Simulation summary

Within r2SCAN+rVV10, UZrS4 (C2/m) is found to have a magnitude of the U spin magnetic moment with spin-orbit coupling of 1.72 μ_B and a total spin mag. moment incl. SO coupling of 1.90 μB per formula unit.
Within DFT-r2SCAN, the a-In0.9P0.1O1.6–Si interface (remark: a learned potential made the glass; this method failed its lab check) is found to have an insulator density of 6.199 g/cc and an insulator ε_∞ of 4.118.
When Br2Ca (Pnnm) is measured, the volume is 32.74 Å³/atom (diffraction). CaCl2-type Br2Ca (No. 58) was studied in revPBE+D3, where its average volume per atom equals 31.8 A^3/atom.
Within r2SCAN+rVV10 with HSE06 band edges, the TiAl(101)–baddeleyite-structured ZrO2(001) interface is found to have a Φ_Bn of 0.932 eV.
Within DFT-r2SCAN, F6IrRa (No. 148) is found to have a distance to the convex hull of 0.0 meV per atom, a cohesive energy of 4.44 eV atom⁻¹, a crystal density of 7.31 g/cc and a spin-orbit-corrected formation energy per atom of -2.733 eV atom⁻¹.
C13H21NO3 (No. 4) was studied in r2SCAN+rVV10 shifted to the HSE06 gap, where its 589 nm refractive index for polarization 20° off the c-axis equals 1.56, its b-axis refractive index at 589 nm equals 1.61 and its index of refraction at 589 nm along a principal axis tilted 26° from a equals 1.62.
CuBeGaSe3 (Cm) was studied in HSE06 + spin-orbit coupling, where its 900 K conductivity-to-relaxation-time ratio (undoped) equals 0.00011 ×10¹⁸ per Ω m s.
Within r2SCAN+rVV10, La4S4Te3 (No. 12) is found to have a maximum phonon wavenumber of 304 cm-1 and a maximum ω_LO(Γ) of 301 cm-1.
Within r2SCAN+U, FeGe2O7Y (No. 12) is found to have a distance to the convex hull of 24 meV per atom and a crystal density of 4.90 g/cc.
Within rev-vdW-DF2, In2TeS (Ima2) (+2.4% biaxial strain in the (001) plane, other dimensions held) is found to have a strain energy per atom of 6.312 meV per atom and a mean in-plane normal stress in the tension-positive convention of 1.326 GPa.
N-type conduction in Ba2InS5Y (No. 36) was studied in HSE06 + spin-orbit coupling, where its thermoelectric power (TEP) at 600 K with doping of 1e+18 per cubic centimetre equals -463 uV/K, its thermoelectric power (TEP) at 600 K with doping of 1e+19 per cubic centimetre equals -271 uV/K and its thermoelectric power (TEP) at 600 K with doping of 1e+20 per cubic centimetre equals -121 uV/K.
CeLiO2 (No. 14) (at T = 300 K) was studied in r2SCAN+U, where its frequency at 50% cumulative lattice thermal conductivity for 100 nm grains equals 63 cm-1 and its frequency at 90% cumulative lattice thermal conductivity for 100 nm grains equals 324 cm-1.
Within Boltzmann equation in r2SCAN+U, Mg30MnNbO32 (No. 123) is found to have a mean phonon Γ/ω (r2SCAN+U, 300 K) of 0.9 %.
Within r2SCAN+rVV10, AgAuTe (No. 12) is found to have a volume-normalised absorption cross-section of a small spherical particle in water over 400–700 nm of 8.9 μm²/μm³ and a volume-normalised absorption cross-section of a small spherical particle in water over 700–1350 nm of 1.8 μm²/μm³.
CaF4Mg (No. 36) was studied in DFT-HSE06, where its calculated bandgap equals 9.07 eV.
Within r2SCAN+U, NiO12P4Zn (No. 15) is found to have a one-dimensional rms displacement of Zn atoms at 0 K of 0.043 angstrom, a one-dimensional rms displacement of Ni atoms at 0 K of 0.040 angstrom, a one-dimensional rms displacement of P atoms at 0 K of 0.040 angstrom and a one-dimensional rms displacement of O atoms at 0 K of 0.059 angstrom.